crystal	symmetry	system	functional	remark	result	measured
La4BiPS2	P2/m	-	r²SCAN+rVV10	-	La 5d orbital occupancy per atom 2.0; La 4f orbital occupancy per atom 0.2; centre of gravity of the occupied La 4f states with respect to the Fermi energy -2.15 eV; Bi 6s orbital occupancy per atom 1.5; centre of gravity of the occupied Bi 6s states with respect to the Fermi energy -10.72 eV; Bi 6p orbital occupancy per atom 3.6	-
amorphous O0.6In0.4	-	ruthenium substituting for indium (Ru_In), mean over sites	HSE	this method failed its lab check; a learned potential made the glass	effective electron–electron correlation energy U (charge state +2) 1.08 eV; effective electron–electron correlation energy U (charge state +1) 1.03 eV	-
monoclinic NaHIBr	Cm	-	r²SCAN+rVV10	-	electric field gradient V_zz at Na -0.27 ×10²¹ V/m²; asymmetry parameter η of the Na EFG tensor 0.57; magnitude of the Na quadrupole coupling constant 0.689 MHz; highest pure quadrupole resonance frequency of sodium 0.363 MHz; electric field gradient V_zz at H 0.51 ×10²¹ V/m²; asymmetry parameter η of the H EFG tensor 0.01	-
hexagonal NbCuAl	P63/mmc	-	GGA-PBEsol	-	mean atomic volume 14.8 Å³ per atom	-
monoclinic Ge2Ta2O8(SO4)	Cc	-	r²SCAN	signs depend on the cell's orientation	piezo constant e31 -0.36 C/m2; piezo constant e32 -0.31 C/m2; piezo constant e33 -0.14 C/m2; piezo constant e35 0.17 C/m2	-
triclinic MnSnF4	P-1	-	PBEsol+DMFT at 600 K	-	magnetic-ion contribution to the states at the poorer edge of the DMFT gap (0 if there is no gap or a wide band sets it) 1 %	-
hexagonal SrPdTe	P63/mmc	-	HSE	-	calculated smallest direct band-gap energy E_g,dir 0.49 eV; calculated energy gap including spin-orbit interaction 0.38 eV; calculated minimum direct band gap with spin-orbit coupling 0.38 eV	-
triclinic AuGaTe2	P1	-	r²SCAN+rVV10 shifted to the HSE06 gap	-	calculated offset of the absorption onset above the band gap 0.62 eV; direct absorption onset at α = 10 μm⁻¹ 2.03 eV; α_direct at λ = 589 nm 14 per μm; ideal PCE at 0.5 μm absorber thickness (direct transitions only) 15.2 %	-
trigonal TiN2O6F2	P-3m1	-	rev-vdW-DF2	-	conduction-band effective mass 0.93 m_0	-
orthorhombic Ru2PtAl3	Cmmm	-	SCAN	-	calculated electronic band gap 0.00 eV	-
Sc4CuC2Bi	P-6m2	-	r²SCAN	-	DOS at the Fermi level (SOC included) 0.36 per eV per atom	-
NpCuPO	P4/nmm	(100) surface, 3.7 Å film	r²SCAN	-	DOS within ~0.2 eV of E_F 0.454 states/eV per atom; spin polarization ratio near the Fermi energy 49.02 %; largest atomic spin magnetic moment 3.026 μB	-
FePSe	P21/c	(001) surface, 10.6 Å film	DFT-LDA	-	surface ionization energy 5.33 eV	-
monoclinic C8H13F2N3O3S	P21	-	r²SCAN+rVV10	-	conduction-band effective mass 6.20 m_0	-
orthorhombic BeSiN2	Pna21	Li on Be's site	r²SCAN with HSE06 band edges	further charges may be stable	emission linewidth at 300 K for electron capture by the 0 charge state 0.69 eV	-
triclinic LaZr9O20	P1	-	r²SCAN	-	mean atomic volume 11.9 Å³ per atom	-
Fm-3m Co2MnSi(110) on Cc Ga2Se3(010)	-	-	r²SCAN+rVV10	-	smallest cross-interface atomic separation 2.36 Å; interfacial dipole 0.45 eV	-
tetragonal MgNiZn2Ge	P4/nmm	-	GGA-PBEsol	-	crystal density 6.26 g/cm3; ΔE vs. competing phases 97 meV per atom; total DOS at the Fermi energy 0.29 per eV per atom	-
La2RhIr3Sn4	P-4m2	-	r²SCAN	-	Ir 5d orbital occupancy per atom 8.2; centre of gravity of the occupied Ir 5d states with respect to the Fermi energy -2.55 eV; Sn 5s orbital occupancy per atom 1.3; centre of gravity of the occupied Sn 5s states with respect to the Fermi energy -8.00 eV; Sn 5p orbital occupancy per atom 2.6; centre of gravity of the occupied Sn 5p states with respect to the Fermi energy -3.37 eV	-
tetragonal Rb2KScF6	I4/m	p-type carriers	HSE06 + SOC	The holes are so heavy that they may hop rather than move in bands, which the calculation assumes	(PF/τ)_max (300 K) 5.5 ×10¹⁰ W/(m K² s); (PF/τ)_max (600 K) 6.2 ×10¹⁰ W/(m K² s); (PF/τ)_max (900 K) 6.5 ×10¹⁰ W/(m K² s)	-
hexagonal YPt3Zn2	P63/mmc	-	r²SCAN	-	Y 4d partial density of states at the Fermi level per eV per Y atom 0.50; Pt 5d partial density of states at the Fermi level per eV per Pt atom 0.19; Zn 3d partial density of states at the Fermi level per eV per Zn atom 0.012	-
MnSeO4	Pmn21	-	r²SCAN+U	-	mean atomic volume 12.7 Å³ per atom	MnSeO4 (Pnma): volume 13.39 Å³/atom (diffraction)
tetragonal CoPt3Al12	P4/mmm	-1.5% biaxial strain in the (001) plane	r²SCAN	-	lattice parameter along the a axis 3.802 Å; unit-cell parameter c 15.60 Å; crystal density 7.127 g/cm3; average nearest-neighbor distance 2.669 Å; shortest Pt–neighbor distance in the first coordination shell 2.689 Å; longest Pt–neighbour distance in the first coordination sphere 2.796 Å	-
rhombohedral SrNi2Cu	R3m	-	r²SCAN	-	net magnetic moment μ 0.15 μ_B/atom	-
PdGaSi	F-43m	-	r²SCAN	-	Im ε_inter at ħω = 0.5 eV 24; Im ε_inter at ħω = 0.75 eV 17; Im ε_inter at ħω = 1 eV 14; Im ε_inter at ħω = 1.25 eV 12; Im ε_inter at ħω = 1.5 eV 11; Im ε_inter at ħω = 2 eV 12	-
monoclinic Co2PdSe4	C2/m	-	r²SCAN	-	mean Bader basin volume V_Bader of Co 10.3 Å³; mean Bader basin volume V_Bader of Pd 16.4 Å³; mean Bader basin volume V_Bader of Se 21.8 Å³	-
cubic TiFeSb	F-43m	partner: sapphire(0001)	a learned potential, on a structure that it relaxed and DFT didn't	-	MLIP work of adhesion to sapphire(0001) (MLIP-relaxed, not DFT-relaxed) 2.54 J m⁻²; MLIP wetting ratio on sapphire(0001) (MLIP-relaxed structure, no DFT relaxation) 0.69	-
tetragonal BaPbTa2Se6	P4/mmm	-	GGA-PBEsol	-	wavenumber of the lowest-lying optical phonon at the Brillouin zone centre (negative if imaginary) -71.45 cm-1	-
amorphous Ge45Sb17Se28Te10	-	-	r²SCAN+rVV10	a learned potential made the glass; this method failed its lab check; its conductivities tend to be low	Allen–Feldman thermal conductivity κ_AF at 300 K 0.181 W/(m K); thermal diffusivity κ/(ρc) at 300 K 0.128 mm²/s	-
orthorhombic Ba2Sn	Pnma	electron transport	HSE06 + SOC	-	(PF/τ)_max (300 K) 4.2 ×10¹⁰ W/(m K² s); (PF/τ)_max (600 K) 11 ×10¹⁰ W/(m K² s); (PF/τ)_max (900 K) 19 ×10¹⁰ W/(m K² s)	-
keatite (silica)	P43212	-	HSE	-	calculated electronic band gap 7.57 eV	SiO2 (phase not stated): band gap 9.0 eV (300 K)
trigonal CaZrRuO6	P-31c	99Ru Mössbauer parameters	r²SCAN	-	Ru Mössbauer isomer shift with respect to ruthenium metal 0.27 mm/s; e²qQ for Ru 0.27 mm/s; electric field gradient V_zz at Ru 3.52 ×10²¹ V/m²; asymmetry parameter η of the Ru EFG tensor 0.00	-